MS-PBEl run on gallium titanium oxide (Ga4TiO8) (space group C2/m, monoclinic), P = 6 GPa finished: computed smallest direct gap = 3.117 eV
revPBE0 run on CaYAsS (space group R3m, rhombohedral) finished: computed smallest direct gap = 2.513 eV
DD-r2SCANH run on GeSi5N8 (space group F-43m, cubic), P = 4 GPa finished: computed smallest direct gap = 5.573 eV
HISS run on Sr3AsBr3 (space group Pm-3m, cubic), same cell size and shape as Sr3SbBr3 finished: computed smallest direct gap = 2.591 eV
LDA run on Ba-Li-Bi compound BaLiBi (space group P6_3/mmc, hexagonal), sheared by +5.4% between the [0001] and [1-100] axes finished: computed smallest direct gap = 0.489 eV
HSE06 run on ZnTiN2 (space group I-42d), +1.12% shear strain between [001] and [100] finished: computed smallest direct gap = 3.706 eV
DD-r2SCANH run on In2Al2P3As (space group P-4m2, tetragonal), under uniaxial strain of +1.5% in the [110] direction finished: computed smallest direct gap = 2.086 eV
TPSSh run on Bi2S2Se (space group Immm, orthorhombic) finished: computed smallest direct gap = 1.452 eV
HSEsol run on PtSeBr2 (space group P21/m), on the lattice of PtTeBr2 finished: computed smallest direct gap = 2.194 eV
rev-vdW-DF2 run on Au2HgSiS2Se2 (space group C2, monoclinic) finished: computed smallest direct gap = 1.284 eV
HSE06 run on Be3ZnSe4 (space group P-43m), at 10 GPa finished: computed smallest direct gap = 3.351 eV
r2SCAN+SOC run on gallium(III) phosphide (space group Pa-3, cubic), same cell size and shape as GaAs finished: computed smallest direct gap = 0.267 eV [experimental value: unstrained GaP (phase not stated): smallest direct gap = 2.89 eV (4.2 K)]
MS1 run on Mg2Si2P3Sb (space group C2, monoclinic) finished: computed smallest direct gap = 1.512 eV
HSE06 run on beta-PbO (space group Pbcm) finished: computed smallest direct gap = 3.263 eV [experimental value: PbO (P4/nmm): smallest direct gap = 2.84 eV (300 K, optical absorption)]
v2-sregTM run on Sn3ZrS3Se5 (space group P3m1, trigonal) finished: computed smallest direct gap = 1.187 eV
GW (G0W0@r2SCAN) run on GaBN2 (space group P3m1) finished: computed smallest direct gap = 5.018 eV
MN12-SX run on bismuth oxytelluride (space group I4/mmm, tetragonal), +1% [110] uniaxial strain, lateral dimensions fixed finished: computed smallest direct gap = 1.645 eV
HSE06+D3 run on Li2H6PtO6 (space group P-3, trigonal), biaxial ε∥ = -0.75%, (0001) plane finished: computed smallest direct gap = 4.634 eV, energy relative to the unstrained cell = 0.537 meV/atom, mean in-plane stress, positive in tension = -1.007 GPa
r2SCAN+D3(BJ) run on C7H6N4S (space group P-1, triclinic), P = 0.5 GPa finished: computed smallest direct gap = 2.170 eV
WC run on GeSiC2 (space group R3m, rhombohedral), P = 15 GPa finished: computed smallest direct gap = 1.914 eV
HISS run on AgPS (space group Pnma, orthorhombic) finished: computed smallest direct gap = 1.398 eV
M06-HF run on KAg2SbCl6 (space group R3) finished: computed smallest direct gap = 9.093 eV
HSE06 run on Cd3ZnSTe3 (space group R3m), (11-20) surface, 8.8 Å film finished: computed smallest direct gap = 2.265 eV
PBEsol0 run on Pb3Hg2SeTe4 (space group R-3m) finished: computed smallest direct gap = 1.144 eV
HSE06 run on inverse perovskite Ba3GeO (space group Pnma, orthorhombic) finished: computed smallest direct gap = 0.718 eV [experimental value: optical gap = 0.58 eV (at an unstated temperature, by diffuse reflectance, on a polycrystal)]
DD-r2SCANH run on RbCsMgBrCl3 (space group I4mm, tetragonal) finished: computed smallest direct gap = 7.898 eV
GW (G0W0@r2SCAN) run on Ca3N2 (space group P-3m1), +2.4% biaxial strain in the (10-10) plane finished: computed smallest direct gap = 2.750 eV [experimental value: unstrained Ca3N2 (α, anti-bixbyite, Ia-3): band gap = 1.55 eV]
r2SCAN+D3(BJ) run on C28H12F4N4O2S2 (space group P-1), at 4 GPa finished: computed smallest direct gap = 0.417 eV
PBEsol+D3(BJ) run on Mg2Cd4S3Se3 (space group P3m1, trigonal) finished: computed smallest direct gap = 0.991 eV
vdW-DF run on magnesia (space group R3m, rhombohedral) finished: computed smallest direct gap = 3.538 eV [experimental value: MgO (rock-salt, Fm-3m): band gap = 7.8 eV (approximate)]
HSE06 run on barium strontium niobium oxide (Ba3SrNb2O9) (space group P-3m1, trigonal), under uniaxial strain of +1.2% in the [11-20] direction finished: computed smallest direct gap = 4.468 eV
HISS run on C2Cl4N3P (space group Cmcm, orthorhombic), biaxial ε∥ = +1.5%, (010) plane finished: computed smallest direct gap = 5.500 eV